Computed values

TaRhCu in Ama2 by r2SCAN -> average partial charge on tantalum by Bader partitioning 1.36 e, average partial charge on rhodium by Bader partitioning -1.02 e, average partial charge on copper by Bader partitioning -0.35 e
ErFe6Ge6 in P6/mmm by r2SCAN -> interband imaginary permittivity ε″ at 0.5 eV 52, interband imaginary permittivity ε″ at 0.75 eV 44, interband imaginary permittivity ε″ at 1 eV 36, interband imaginary permittivity ε″ at 1.25 eV 28, interband imaginary permittivity ε″ at 1.5 eV 27, interband imaginary permittivity ε″ at 2 eV 22
Ac2O2(CO3) in Cmcm by r2SCAN -> effective mass of electrons 0.53 m₀
ScIn2F6 in P-1 by r2SCAN -> g(E_F) 0.057 per eV per atom
BaAu11Al in C2/m by r2SCAN -> V/N 19.5 A^3/atom
CuGa2AsS2 in I-4m2, copper monovacancy (V_Cu) by r²SCAN with HSE06 band edges -> E(−/0) - E_VBM 0.07 eV, E_CBM - E(−/0) 1.09 eV
PbMo(BO3)2 in R-3 by r²SCAN+U -> Weiss temperature 30 K
TiOF in P42/m by r2SCAN -> formation energy -3.37 eV atom⁻¹
beta-Ga2O3 in C2/m, Al on Ga's site next to interstitial Ga by HSE06 -> E(+/3+) - E_VBM 3.63 eV, E_CBM - E(+/3+) 0.55 eV
CuSbS2 in Pnma by r2SCAN -> bulk modulus B 21 GPa; vs observed: bulk modulus = 49 GPa (single crystal, synchrotron single-crystal XRD in neon)
ScInGaN3 in P3m1, +1.5% uniaxial strain along [0001], other dimensions held by HSE06 -> calculated bandgap energy 2.68 eV
tellurantimony (Sb2Te3) by r2SCAN -> formation energy -0.13 eV atom⁻¹; vs observed: formation enthalpy = -56.5 kJ/mol (rhombohedral, 298 K)